Simulation summary

## delta′-niobium mononitride
r2SCAN with the coupling to phonons results
r2SCAN electronic specific heat coefficient γ, including any spin-orbit correction: 0.96 mJ/(mol K²)
expt.: NbN (phase not stated): Sommerfeld coefficient = 2.6 mJ/(mol K²) (low-temperature specific heat)

## amorphous hafnium aluminum oxynitride (Al/(Hf+Al) = 0.49, N/(N+O) = 0.34)
r2SCAN+rVV10 results
remark: a learned potential made the glass
S_vib(300 K): 2.07 k_B per atom
energy of zero-point motion: 78.5 meV atom⁻¹

## Pd2Li (R-3m)
a learned potential, harmonic, on a structure that the potential relaxed and DFT didn't results
upper-to-lower edge frequency ratio of the lowest phonon band gap (machine-learning potential, 1 if no gap): 1
zero-point energy from a machine-learned potential: 39.0 meV atom⁻¹
S_vib (298 K, MLIP): 89.7 J/(mol K)

## Al5PtTaTi (P4/mmm)
PBEsol+DMFT results
Sommerfeld coefficient γ: 19.400 mJ/(mol K²)

## La2SbSe (P4/mmm)
r2SCAN+rVV10 results
energy above the convex hull: 18 meV atom⁻¹
cohesive energy E_c: 5.38 eV per atom
Fermi-level density of states: 0.41 per eV per atom
band-structure Sommerfeld coefficient γ_band: 3.88 mJ/(mol K²)
volumetric mass density: 6.29 g cm⁻³
energy of formation including the spin-orbit interaction: -1.890 eV per atom

## Y5SeS4 (C2/m)
r2SCAN results
energy above the convex hull: 11 meV atom⁻¹
cohesive energy E_c: 5.70 eV per atom
Fermi-level density of states: 0.45 per eV per atom
band-structure Sommerfeld coefficient γ_band: 10.7 mJ/(mol K²)
volumetric mass density: 5.00 g cm⁻³

## nabimusaite (KCa12Si4O26S2F)
r2SCAN results
C_V,m at 50 K: 120 J/(mol K)
C_V,m at 100 K: 354 J/(mol K)
C_V,m at 200 K: 662 J/(mol K)
C_V,m at 298 K: 828 J/(mol K)
C_V,m at 600 K: 1030 J/(mol K)
C_V,m at 1000 K: 1099 J/(mol K)

## GaIn3Ba (Cmcm)
r2SCAN results
energy above the convex hull: 6 meV atom⁻¹
cohesive energy E_c: 2.92 eV per atom
Fermi-level density of states: 0.18 per eV per atom
band-structure Sommerfeld coefficient γ_band: 2.10 mJ/(mol K²)
volumetric mass density: 6.52 g cm⁻³

## Rh5Ti2As (Pbam)
r2SCAN results
energy above the convex hull: 0.0 meV atom⁻¹
cohesive energy E_c: 5.74 eV per atom
Fermi-level density of states: 0.11 per eV per atom
band-structure Sommerfeld coefficient γ_band: 2.00 mJ/(mol K²)
volumetric mass density: 10.13 g cm⁻³

## InAuMgCa (Amm2)
r2SCAN results
energy above the convex hull: 18 meV atom⁻¹
cohesive energy E_c: 3.03 eV per atom
Fermi-level density of states: 0.40 per eV per atom
band-structure Sommerfeld coefficient γ_band: 3.80 mJ/(mol K²)
volumetric mass density: 6.64 g cm⁻³
energy of formation including the spin-orbit interaction: -0.639 eV per atom

## Au2Bi (I4/mmm)
r2SCAN results
energy above the convex hull: 123 meV atom⁻¹
cohesive energy E_c: 2.93 eV per atom
Fermi-level density of states: 0.34 per eV per atom
band-structure Sommerfeld coefficient γ_band: 2.43 mJ/(mol K²)
volumetric mass density: 15.42 g cm⁻³
energy of formation including the spin-orbit interaction: 0.178 eV per atom
expt.: Au2Bi (maldonite (Cu2Mg type), Fd-3m): density = 15.891 g/cm³ (298 K, X-ray diffraction); Au2Bi (Fd-3m): Sommerfeld coefficient = 2.301 mJ/(mol K²) (by low-temperature heat capacity, on a single crystal)

## Hf5RhIr4 (P4/mmm)
PBEsol+DMFT results
Sommerfeld coefficient γ: 21.31 mJ/(mol K²)

## Pb (Fm-3m)
r2SCAN results
energy above the convex hull: 0.0 meV atom⁻¹
cohesive energy E_c: 2.82 eV per atom
Fermi-level density of states: 0.49 per eV per atom
band-structure Sommerfeld coefficient γ_band: 1.16 mJ/(mol K²)
volumetric mass density: 11.03 g cm⁻³
expt.: cohesive energy = 195 kJ/mol (atomisation enthalpy), Sommerfeld coefficient = 3.14 mJ/(mol K²) (normal state), density = 11.3 g/cm³ (fc cubic, 293 K)

## NiMgLa2O6 (R-3)
r2SCAN+U results
vibrational entropy at 50 K: 13 J/(mol K)
vibrational entropy at 100 K: 49 J/(mol K)
vibrational entropy at 200 K: 129 J/(mol K)
vibrational entropy at 298 K: 199 J/(mol K)
vibrational entropy at 600 K: 350 J/(mol K)
vibrational entropy at 1000 K: 471 J/(mol K)

## Ge5Te6 (C2/m)
r2SCAN+rVV10 results
energy above the convex hull: 53 meV atom⁻¹
cohesive energy E_c: 3.22 eV per atom
Fermi-level density of states: 0.54 per eV per atom
band-structure Sommerfeld coefficient γ_band: 14.0 mJ/(mol K²)
volumetric mass density: 6.34 g cm⁻³
energy of formation including the spin-orbit interaction: -0.007 eV per atom

## Sc5Ge3C (P6_3/mcm)
r2SCAN results
energy above the convex hull: 4 meV atom⁻¹
cohesive energy E_c: 5.26 eV per atom
Fermi-level density of states: 0.62 per eV per atom
band-structure Sommerfeld coefficient γ_band: 13.14 mJ/(mol K²)
volumetric mass density: 4.63 g cm⁻³

## Zr2CuGa2 (C2/m)
r2SCAN results
energy above the convex hull: 6 meV atom⁻¹
cohesive energy E_c: 4.78 eV per atom
Fermi-level density of states: 0.40 per eV per atom
band-structure Sommerfeld coefficient γ_band: 4.75 mJ/(mol K²)
volumetric mass density: 7.32 g cm⁻³

## InScPt2Te5 (C2/m)
PET-MAD, harmonic, on a structure that the potential relaxed and DFT didn't results
upper-to-lower edge frequency ratio of the lowest phonon band gap (machine-learning potential, 1 if no gap): 1.04
zero-point energy from a machine-learned potential: 21.0 meV atom⁻¹
S_vib (298 K, MLIP): 388.8 J/(mol K)

## La3SbI3 (I4_132)
r2SCAN+rVV10 results
energy above the convex hull: 2 meV atom⁻¹
cohesive energy E_c: 4.38 eV per atom
Fermi-level density of states: 0.58 per eV per atom
band-structure Sommerfeld coefficient γ_band: 9.59 mJ/(mol K²)
volumetric mass density: 5.76 g cm⁻³
energy of formation including the spin-orbit interaction: -1.534 eV per atom

## ZnIrRh6 (P4/mmm)
r2SCAN results
energy above the convex hull: 19 meV atom⁻¹
cohesive energy E_c: 5.26 eV per atom
Fermi-level density of states: 0.84 per eV per atom
band-structure Sommerfeld coefficient γ_band: 15.92 mJ/(mol K²)
volumetric mass density: 13.21 g cm⁻³
energy of formation including the spin-orbit interaction: -0.105 eV per atom

## Au2Pd6Ca (P4_2/mnm)
r2SCAN results
energy above the convex hull: 15 meV atom⁻¹
cohesive energy E_c: 4.03 eV per atom
Fermi-level density of states: 0.77 per eV per atom
band-structure Sommerfeld coefficient γ_band: 16.20 mJ/(mol K²)
volumetric mass density: 12.07 g cm⁻³
energy of formation including the spin-orbit interaction: -0.307 eV per atom

## NiIn2Co5 (R3m), +2% biaxial strain in the (10-10) plane
PBEsol+DMFT results
Sommerfeld coefficient γ: 168.24 mJ/(mol K²)

## Pd2AgSe4 (Fd-3m)
r2SCAN results
energy above the convex hull: 27 meV atom⁻¹
cohesive energy E_c: 3.30 eV per atom
Fermi-level density of states: 0.55 per eV per atom
band-structure Sommerfeld coefficient γ_band: 9.10 mJ/(mol K²)
volumetric mass density: 6.80 g cm⁻³

## Zn5RuSc (P4/mmm), +2.4% biaxial strain in the (001) plane
PBEsol+DMFT results
Sommerfeld coefficient γ: 9.303 mJ/(mol K²)

## CsCl-type HfRh
PBEsol+DMFT results
Sommerfeld coefficient γ: 4.350 mJ/(mol K²)
expt.: HfRh (phase not stated): Sommerfeld coefficient = 2.5 mJ/(mol K²) (annealed 2 h at 1300 C, low-temperature specific heat)

## ZnCoHf (Cmcm)
PBEsol+DMFT results
Sommerfeld coefficient γ: 4.233 mJ/(mol K²)

## Ti2NbMo2 (R-3m)
PBEsol+DMFT at 600 K with a fixed double counting results
spectral weight on magnetic ions normalised to the total at the poorer edge of the DMFT energy gap, assigned 0 if there is no gap or a broad band sets it: 0.00 %
electronic heat capacity coefficient by DMFT: 17.60 mJ/(mol K²)

## In3Au3AgPd2 (P-62m)
r2SCAN results
energy above the convex hull: 102 meV atom⁻¹
cohesive energy E_c: 3.41 eV per atom
Fermi-level density of states: 0.27 per eV per atom
band-structure Sommerfeld coefficient γ_band: 5.76 mJ/(mol K²)
volumetric mass density: 12.78 g cm⁻³
energy of formation including the spin-orbit interaction: -0.242 eV per atom

## Ta3Te (Pm-3n)
PET-OMAD-S (machine-learned potential) results
lowest zone-center optical phonon frequency (negative if imaginary): 93.03 cm^-1
orientation-averaged linear thermal expansion coefficient α_L(300 K): 8.588 ×10⁻⁶ K⁻¹
mean Gruneisen parameter ⟨γ⟩ (300 K): 2.157
isobaric heat capacity C_p at T = 300 K: 97.80 J/(mol K)
standard entropy at 298.15 K: 152.08 J/(mol K)

## Hf2CoPdCu2Al2 (P-4m2)
r2SCAN results
energy above the convex hull: 32 meV atom⁻¹
cohesive energy E_c: 5.08 eV per atom
Fermi-level density of states: 0.33 per eV per atom
band-structure Sommerfeld coefficient γ_band: 6.32 mJ/(mol K²)
volumetric mass density: 9.79 g cm⁻³
energy of formation including the spin-orbit interaction: -0.511 eV per atom

## V2IrTe6 (C2/m)
PBEsol+DMFT results
Sommerfeld coefficient γ: 82.440 mJ/(mol K²)

## PdRhNi3 (P-1)
r2SCAN results
energy above the convex hull: 43 meV atom⁻¹
cohesive energy E_c: 4.66 eV per atom
Fermi-level density of states: 1.05 per eV per atom
band-structure Sommerfeld coefficient γ_band: 12.40 mJ/(mol K²)
volumetric mass density: 10.43 g cm⁻³